Computed values

Compound, Symmetry, System, Theory, Remark, Result, experiment
RbLa2Br6, C2/m, -, r2SCAN+rVV10, -, CBM effective mass 0.54 m_e, -
BaPdV2O8, P-3, temperature: 600 K, r2SCAN, -, 50% quantile of the κ_L-weighted phonon frequency distribution for a 100 nm grain size 83 cm^-1; 90% quantile of the κ_L-weighted phonon frequency distribution for a 100 nm grain size 747 cm^-1, -
La2OSe2, Pnma, -, r2SCAN+rVV10, -, K/μ 2.42; compressional wave velocity 3.97 km/s; v_t 2.05 km/s; average speed of sound 2.30 km/s; characteristic Debye temperature Θ 233 K; minimum lattice thermal conductivity 0.52 W/(m·K), -
AgBaZnO3, P21/c, -, "the learned potential PET-MAD, at its own relaxed structure and not DFT's", -, MLIP-relaxed volume 16.22 Å³/atom; MLFF-predicted E_form after MLFF relaxation -1.546 eV atom⁻¹; machine-learned force field energy above the hull of competing phases at MLFF-optimised geometries 100 meV per atom, -
AgCu2, Cm, "neutral Ag vacancy (site 1 of 3), 36-atom cell", HISS, -, average DOS within approximately ±0.4 eV of the Fermi level 0.221 states/eV per atom, -
ZrRh3 on 3C-SiC(001), -, -, r2SCAN with HSE06 band edges, this method failed its lab check, n-SBH 0.56 eV; p-SBH 1.67 eV, -
ytterbium(II) iodide (YbI2), P-3m1, p-type conduction, r2SCAN with spin–orbit coupling, "The undoped crystal's own electrons and holes change the coefficient by 10 μV/K or more up to 10¹⁹ per cm³ at 300 K, up to 10²¹ at 600 K and up to 10²¹ at 900 K, and the second set's often at heavier doping and lower temperature too. Those values, of which some even have their sign reversed, hang on the gap, and on giving electrons and holes the same relaxation time. r2SCAN usually makes a gap too narrow. HSE06 gives these bands a gap of 2.43 eV; The holes are so heavy that they may hop rather than move in bands, which the calculation assumes", "S (300 K, doping 1e+18 cm⁻³) -639 uV/K; S (300 K, doping 1e+19 cm⁻³) 346 uV/K; S (300 K, doping 1e+20 cm⁻³) 490 uV/K; S (300 K, doping 1e+21 cm⁻³) 296 uV/K", -
LaAu2O4, C2/c, -, r2SCAN, -, stiffness matrix element C11 191 GPa; stiffness matrix element C12 113 GPa; stiffness matrix element C13 101 GPa; stiffness matrix element C22 259 GPa; stiffness matrix element C23 126 GPa; stiffness matrix element C33 181 GPa, -
NH4AsO2, P21/c, -, r2SCAN+rVV10, -, hole effective mass along the b axis 1.2 m_e; hole effective mass at 3° from the c* axis 4.6 m_e; m* of holes at 3° from the a-axis 12 m_e, -
Mg2Zn5O7, Imm2, "48% unlike-species pairs, Imm2 ordering", PBEsol, -, E_form -1.83 eV atom⁻¹, -
AlO, Imm2, -3% biaxial strain in the (010) plane, LAK, -, strain-induced change in total energy 22.89 meV per atom; mean in-plane stress σ_∥ (positive = tensile) -8.203 GPa, -
silicon diselenide (SiSe2), Ibam, pressure: 2 GPa, SevenNet-l3i5+D3(BJ) (machine-learned potential), -, mean atomic volume 24.0 Å³/atom, SiSe2 (Ibam) at ambient pressure: volume = 28.28 Å³/atom (diffraction)
Pt2AgIn4, R-3m, -, r2SCAN, -, zz component of the Ag electric-field-gradient tensor in its principal axis system -15.4 ×10²¹ V/m²; quadrupole asymmetry parameter for silver 0.00, -
Ba3NiSn4, Pmmn, -, r2SCAN, -, Im ε_inter at ħω = 0.5 eV 31; Im ε_inter at ħω = 0.75 eV 21; Im ε_inter at ħω = 1 eV 18; Im ε_inter at ħω = 1.25 eV 18; Im ε_inter at ħω = 1.5 eV 17; Im ε_inter at ħω = 2 eV 11, -
antifluorite Na2O(111) on top of NaCl-type LiH(100), -, -, r2SCAN+rVV10, -, work of separation W_sep 0.360 J/m²; shortest film–substrate distance 1.96 Å; interfacial dipole shift -2.05 eV, -
FeCl3, P312, -, r2SCAN+U+rVV10 and HSE06, -, maximum longitudinal piezoelectric modulus e 0.00 C/m2; maximum longitudinal piezoelectric strain constant 0.0 pC/N; highest piezoelectric d constant for shear deformation 0.0 pC/N; hydrostatic piezoelectric strain coefficient (magnitude) 0.0 pC/N; maximum longitudinal g coefficient 0.0 mV m/N; maximum k_t² 0.0 %, -